Computed values

Compound; Symmetry; measured; Functional; Remark; Formation energy [eV per atom]
GaLaY₂; P4/mmm, tetragonal; -; HSE06; doubtful: it includes the strain energy of another functional's geometry; -0.34
F₈K₂Ni₃; C2/m, monoclinic; -; r2SCAN; -; -2.49
Cl₅HHgRb₂; Cmc2₁, orthorhombic; -; r²SCAN+rVV10; -; -1.46
CoZnZr₂; P4/mmm, tetragonal; -; RPA@r²SCAN; "not the ground state; doubtful"; -0.26
fergusonite lutetium orthoniobate; C2/c, monoclinic; -; r2SCAN; -; -3.43
ZnHfN2; I-42d; -; LAK; doubtful: it includes the strain energy of another functional's geometry; -1.16
Al₉Fe₂La; P6/mmm, hexagonal; -; r2SCAN; -; -0.29
Ba₄Ga₅LiSe₁₂; P-42₁c, tetragonal; -; optB86b-vdW; -; -1.25
C₄Hf₃Mo₃Nb₂; P3m1, trigonal; -; r2SCAN; -; -0.26
Br₄I₂K₂Se; I4/m, tetragonal; -; r²SCAN+rVV10; -; -0.92
In₂NiSn₄Y₂; Cmmm, orthorhombic; -; r2SCAN; -; -0.48
AgCu₄S₄; P-3m1, trigonal; -; PBEsol; -; -0.19
Al₂CoCuMo₂Pt₂; P-4m2, tetragonal; -; r2SCAN; doubtful: a missing or small moment may come from starting with too little spin, or none; -0.15
C14 Mn₂Ta; -; formation enthalpy -43 kJ/mol (by direct synthesis calorimetry); revPBE; -; -0.22
MoIr7; Fm-3m; -; HSE06; -; -0.14
Ba₄CeO₁₂Zr₃; Im-3m, cubic; -; r2SCAN; -; -3.53